First-principles data

Formula	Space group	System	Theory	Remark	Result	measured
Sr₃Te₂S	P-3m1	-	r2SCAN+SOC	-	Seebeck coefficient along a at zero doping and T = 900 K -279 uV/K; thermopower S (undoped, c direction, 900 K) -899 uV/K	-
BaIr₂GaGe	I4mm	-	DFT (r2SCAN)	-	ρ × λ (worst axis) 30.9 ×10⁻¹⁶ Ω m²	-
Tl4Nb4O13	F-43m	-	DFT (r2SCAN)	-	bulk modulus B 143 GPa	-
MgSn₂O₅	Cmcm	vacancy on the Mg sublattice	r2SCAN with HSE06 band edges	-	ZPL energy for electron capture by the +1 charge state 2.03 eV; Franck–Condon relaxation energy on electron trapping by the +1 charge state 1.40 eV; mean phonon energy of the q → q − 1 electron-capture transition with q = +1 100 meV; lower bound on the Huang–Rhys factor S for electron capture in charge state +1 14.1; classical electron capture barrier for charge state +1 0.07 eV	-
Ca₈PtAg₂	Cm	-	DFT (r2SCAN)	-	density of states at the Fermi level 0.69 per eV per atom	-
ordered Hg₀.₂₅Cd₀.₇₅Se₀.₅Te₀.₅	R3m	biaxial ε∥ = -2%, (10-10) plane	PET-OMAD-S (machine-learned potential)	-	V/N 30.7 Å³ per atom	-
CdSnSe	Cmme	-	r2SCAN+rVV10, for the best-conducting or the mean polarisation	above a zero of ε1 at 0.68 eV that is too damped to count	lowest plasmon energy ħω_p (highest-conductivity or averaged polarization) 13.76 eV	-
zinc tungstate (ZnWO₄)	C2/c	neutral vacancy on the O sublattice, 8f position, fractional coordinates 0.23, 0.46, 0.26, oxygen-rich environment	r2SCAN+rVV10	-	ΔEf 5.12 eV	-
corundum-type vanadium(III) oxide	-	biaxial ε∥ = +1%, (11-20) plane	MS-B86bl	-	V/N 10.4 Å³ per atom	unstrained V2O3 (R-3c): volume 9.86 Å³/atom (diffraction)
Cs₄CuSb₂Br₁₂	C2/m	-	r2SCAN+U+rVV10	-	Sb quadrupolar coupling magnitude 43.5 MHz; frequency of the uppermost Sb NQR line 12.6 MHz	-
AgSbN₂(112) slab	I-42d	-	DFT (r2SCAN)	-	γ_surf 1.05 J/m^2	-
P-6m2 TaN(10-10) on C2/c SrAl4O7(100)	-	-	r2SCAN+rVV10	-	shortest nearest-neighbor distance across the interface 1.93 Å; dipole potential step across the interface 4.33 eV	-
Ta₅Ga₂Sn	I4/mcm	-	DFT (r2SCAN)	-	plasma energy 3.10 eV; root mean square (RMS) electron velocity on the Fermi surface 3.84 ×10⁵ m/s; product of electrical resistivity ρ and carrier mean free path λ 21.2 ×10⁻¹⁶ Ω m²; plasma frequency along the direction where it is lowest 2.96 eV; largest intraband plasma frequency 3.36 eV; figure of merit ρλ along the optimal transport axis 18.3 ×10⁻¹⁶ Ω m²	-
La2Cu7In3	P2/m	-	DFT (r2SCAN)	-	density of states at the Fermi level 0.48 per eV per atom	-
CuPb2Bi2	P4bm	(112) surface	DFT (r2SCAN)	perhaps lowered by a distortion	γ_surf 0.35 J/m^2	-
VCrMnRu	F-43m	-	DFT (r2SCAN)	-	log-log slope of magnetic moment versus volume 1.30; modulus of hydrostatic compression 164 GPa	-
NaBa₃TaO₆	R-3c	Ta-site W	hybrid DFT (HSE06)	-	(+/0) level relative to the valence band maximum 3.72 eV; donor ionization energy (+/0) 1.20 eV; acceptor ionization energy (0/−) 4.29 eV; (0/−) level's depth below the conduction band minimum 0.63 eV; (−/2−) level relative to the valence band maximum 4.77 eV; (−/2−) level's depth below the conduction band minimum 0.15 eV	-
Hf₅Ga₂C₃	R-3m	-	DFT (r2SCAN)	-	square root of the per-axis mean-square displacement (MSD) of Hf at 0 K 0.027 Å; square root of the per-axis mean-square displacement (MSD) of Ga at 0 K 0.048 Å; square root of the per-axis mean-square displacement (MSD) of C at 0 K 0.051 Å	-
BaHfN₂	P4/nmm	p-type transport	HSE06+SOC	-	900 K Seebeck coefficient when doped to 1e+18 carriers per cubic centimeter 753 uV/K; 900 K Seebeck coefficient when doped to 1e+19 carriers per cubic centimeter 555 uV/K; 900 K Seebeck coefficient when doped to 1e+20 carriers per cubic centimeter 359 uV/K; 900 K Seebeck coefficient when doped to 1e+21 carriers per cubic centimeter 176 uV/K	-
ordered CdSi₀.₅Ge₀.₅O₃	R-3	R-3 configuration, 100% heteroatomic pairs	DFT (LDA)	-	conduction-band effective mass 0.24 m_e	-
ZrRhCu₂	I-4m2	-	DFT (r2SCAN)	-	bare conduction-electron plasma energy Ep 4.24 eV; minimum unscreened plasma energy over polarizations 4.18 eV; lowest plasmon energy ħω_pl 13.84 eV; αs (opaque sample) 46 %; T_vis of a 10 nm film 15 %; width of the hyperbolic frequency range 0.00 eV	-
ZrV₃	Fm-3m	-	PET-MAD-S 1.6 (machine-learned potential)	without LO-TO splitting	highest-frequency Γ mode without LO–TO splitting 217 cm⁻¹	-
Ba₄Zr₃O₁₀	I4/mmm	O-site F, at (0, 0, 0.21), Wyckoff 4e, for the growth condition that minimizes the defect's E_f	r2SCAN with HSE06 band edges	further charges may be stable	defect formation energy at the valence band maximum (q = +1) -3.66 eV; defect formation energy at the valence band maximum (q = 0) 1.02 eV	-
Sr3CoScO6	R-3c	at 300 K	r2SCAN+U	-	phonon thermal conductivity 9.1 W/(m·K); κL (isotopically pure) 9.1 W/(m·K); lattice thermal conductivity at a grain size of 100 nm 6.5 W/(m·K); lattice thermal diffusivity αL 3.6 mm²/s; CV per unit volume 2.55 MJ/(m³ K); heat-capacity-weighted anharmonic phonon linewidth as a percentage of frequency 1.3	-
FePd₂Zn	-	(110)-oriented film, roughly 8 angstroms thick	hybrid DFT (HSE06)	-	magnetization M 0.92 μ_B/atom	-
Mg₂YCu₂Ge₂	R-3m	-	DFT (r2SCAN)	-	V/N 17.8 Å³ per atom	-
TiH2Se2	C2/m	-	r2SCAN+rVV10	-	N_3d(EF) of Ti in states/(eV·Ti atom) 0.47; N_1s(EF) of H in states/(eV·H atom) 0.00; N_4p(EF) of Se in states/(eV·Se atom) 0.074	-
YSc₃Zn₈	P3m1	neutral vacancy on the Sc sublattice (next to 1 Sc, 3 Y and 12 Zn), 36-atom host supercell, chemical potentials taken from the elemental phases	hybrid DFT (HSE06)	doubtful: it includes the strain energy of another functional's geometry	ΔEf 1.13 eV	-
AgAlO2	Pna21	electrons	r2SCAN+SOC	-	300 K Seebeck coefficient when doped to 1e+18 carriers per cubic centimeter -373 uV/K; 300 K Seebeck coefficient when doped to 1e+19 carriers per cubic centimeter -185 uV/K; 300 K Seebeck coefficient when doped to 1e+20 carriers per cubic centimeter -55 uV/K	-
Ca₂Y₃Mg₂	Cmmm	-	DFT (r2SCAN)	-	ρ × λ (worst axis) 48.6 ×10⁻¹⁶ Ω m²; spin polarization P of the electric current -1 %	-
SrAg₂GeF₈(001) slab	P2/m	top layer 3 F, then SrGe, from the bulk band edges	DFT (r2SCAN)	-	conduction band minimum below the vacuum level 4.19 eV	-
Hf₃O₃N₂	Cmcm	interstitial Hf	hybrid DFT (HSE06)	further charges may be stable	(+/0) level relative to the valence band maximum 3.45 eV; donor ionization energy (+/0) 1.13 eV	-